CaCd₂As₂ in P3̄m1 by r²SCAN → volume 24.2 Å³/atom; vs lab value: volume 23.99 Å³/atom (diffraction)
BaLa₂O₂ in I4/mmm by AM05 → computed band gap 0.00 eV
Ca₃Pt₂Ga₂ in Pbcm, neutral Pt vacancy defect, under platinum-rich conditions by r²SCAN → unrelaxed formation energy 2.78 eV, change of net moment 0.0 μB
Nb2PtAl3 in P63/mmc by r²SCAN → quadrupole coupling size (Al) 3.25 MHz, highest NQR line (Al) 0.959 MHz
TaCoIrZn in F-43m by r²SCAN → formation energy -0.45 eV/atom
tungsten sulfoselenide in P6̄m2, positive charge carriers (holes) by HSE06 with spin–orbit coupling → Seebeck coefficient at 600 K (doping 1e+18 per cm³) 542 μV/K, Seebeck coefficient at 600 K (doping 1e+19 per cm³) 345 μV/K, Seebeck coefficient at 600 K (doping 1e+20 per cm³) 160 μV/K, Seebeck coefficient at 600 K (doping 1e+21 per cm³) 46 μV/K
YSbSe in I4/mmm by r²SCAN → bulk modulus 74 GPa
Bi₄Te₃Se₃ in R3m by HSE06 with spin–orbit coupling → undoped conductivity over relaxation time (300 K) 0.076 ×10¹⁸ per Ω m s, undoped conductivity over relaxation time (600 K) 0.80 ×10¹⁸ per Ω m s, undoped conductivity over relaxation time (900 K) 2.1 ×10¹⁸ per Ω m s